Computed values

Crystal	Symmetry	Case	experimental value	Method	Result
Cu2As2O7 (copper pyroarsenate)	C2/c	-	-	r2SCAN and HSE06	static relative permittivity 7.8
Ta5Ga3	I4/mcm	-	-	r2SCAN	shear modulus of elasticity 110 GPa; Young's modulus (Y) 278 GPa; Poisson's ratio 0.27; crystallographic density Dx 13.9 g/cm^3; bulk modulus of elasticity 198 GPa; universal anisotropy index A^U 0.09
Sr2Ga3Al	P-6m2	-	-	r2SCAN	N_4d(EF) of Sr in states/(eV·Sr atom) 0.42; N_4s(EF) of Ga in states/(eV·Ga atom) 0.005; N_4p(EF) of Ga in states/(eV·Ga atom) 0.37; N_3p(EF) of Al in states/(eV·Al atom) 0.45
Ta3N5	Cmcm	electrons	-	r2SCAN + spin-orbit coupling	thermopower at 600 K for a doping level of 1e+18 cm⁻³ -578 μV K⁻¹; thermopower at 600 K for a doping level of 1e+19 cm⁻³ -381 μV K⁻¹; thermopower at 600 K for a doping level of 1e+20 cm⁻³ -197 μV K⁻¹; thermopower at 600 K for a doping level of 1e+21 cm⁻³ -72 μV K⁻¹
Cd3SbBr3	Pm-3m	-	-	SCAN	spectral reflectance at 589 nm 27.43 %; index of refraction at 589 nm 2.856; imaginary refractive index (589 nm) 0.934; index of refraction at 193 nm 1.456; imaginary refractive index (193 nm) 1.182
alpha-quartz GeO2	P3121	+3% biaxial strain in the (0001) plane, other dimensions held	unstrained GeO2 (hexagonal, quartz type, P3121): band gap = 6.6 eV	SG4	calculated lowest direct bandgap 3.466 eV
NiCuBiS3	P2_12_12_1	calculated at 300 K	-	r2SCAN	median MFP of heat-carrying phonons 66 nm; κ-weighted median phonon speed 1.7 km/s; median relaxation time of heat-carrying phonons 42 ps
PbGe3TeSe3	Pm-3m	-	-	r2SCAN+rVV10	magnetic moment per atom 0.00 Bohr magnetons per atom
MgBaB2O5	C2	-	-	r2SCAN	Pugh ratio (K/G) 2.16; longitudinal acoustic velocity 5.09 km/s; transverse speed of sound 2.72 km/s; average acoustic velocity 3.04 km/s; ΘD 384 K; minimum lattice thermal conductivity 1.1 W/(m·K)
CoNi14Rh	Amm2	-	-	r2SCAN	calculated Eg 0.00 eV
Ta8Mo	I4/mmm	-	-	r2SCAN	compression modulus 209 GPa
Ti2CeLaO6	Pmn2_1	-	-	r2SCAN+U	Nv at 300 K 3.7e+20 cm^-3; energy separation to the next valence band of the same spin 0.00 eV
PuCeK2O4	P2/m	-	-	r2SCAN+U	modulus of the Ce atomic spin moment with SO coupling 0.93 μ_B; modulus of the Pu atomic spin moment with SO coupling 4.27 μ_B; total spin magnetic moment with spin-orbit coupling 5.85 μB per formula unit
Cd0.633Mg0.367CN2	R-3m	random solid solution	-	HSE06	calculated Eg 3.89 eV
MoReS3Se	P3m1	-	-	LDA	magnetic moment per atom 0.00 Bohr magnetons per atom
Hf3Zr3MnBi2	P-62m	-	-	r2SCAN	plasma frequency ωp 1.98 eV; rms electron group velocity at EF 2.72 ×10⁵ m/s; product of resistivity and mean free path 36.4 ×10⁻¹⁶ Ω m²; ωp,min 0.85 eV; maximum plasma energy ħω_p 3.21 eV; product of resistivity and electron mean free path along the most favourable axis 14.2 ×10⁻¹⁶ Ω m²
Zn7Mg2Sr3	R-3m	-	-	r2SCAN	density of electronic states at εF 0.44 per eV per atom
PdScGe	P-6m2	-	-	r2SCAN	N_3d(EF) of Sc in states/(eV·Sc atom) 0.70; N_4d(EF) of Pd in states/(eV·Pd atom) 0.15; N_4s(EF) of Ge in states/(eV·Ge atom) 0.018; N_4p(EF) of Ge in states/(eV·Ge atom) 0.30
C22H18CuN2O18Yb2	P-1	-	-	r2SCAN+rVV10 shifted to the HSE06 gap	direct absorption edge (α = 1 μm⁻¹) 3.90 eV; calculated absorption edge offset above Eg 0.01 eV; direct absorption edge (α = 10 μm⁻¹) 3.90 eV; α_direct at λ = 589 nm 0.00 per μm; maximum theoretical PV efficiency for a 0.5-micrometer-thick absorber (direct absorption only) 0.1 %
BeO	P63/m	-	BeO (P63mc): electronic permittivity = 2.95 (square of refractive index)	r2SCAN	phonon frequency ω of the mode with the highest Raman intensity 467 cm-1; percentage contribution of the strongest mode to the total integrated Raman intensity 33; Raman efficiency (strongest line) 6.4 ×10⁻⁹ per cm per sr; summed Raman efficiency ΣS_i (all peaks) 20 ×10⁻⁹ per cm per sr; average electronic permittivity εel 2.64
AlTlSiO4	Pnma	free carriers (electrons)	-	r2SCAN + spin-orbit coupling	thermopower at 600 K for a doping level of 1e+18 cm⁻³ -511 μV K⁻¹; thermopower at 600 K for a doping level of 1e+19 cm⁻³ -315 μV K⁻¹; thermopower at 600 K for a doping level of 1e+20 cm⁻³ -138 μV K⁻¹
Ta2O5 (tantalum pentoxide)	C2/m	-	Ta2O5 (Pmmm): volume = 12.73 Å³/atom (diffraction)	AM05	volume 18.1 Å³ per atom
PdRbCsH4	I-4m2	-	-	r2SCAN	volume 23.2 Å³ per atom
Ca2SnVO6	P21/c	-	-	r2SCAN+U	shear modulus of elasticity 92.9 GPa; Young's modulus (Y) 237 GPa; Poisson's ratio 0.28; crystallographic density Dx 4.95 g/cm^3; bulk modulus of elasticity 176 GPa; universal anisotropy index A^U 0.06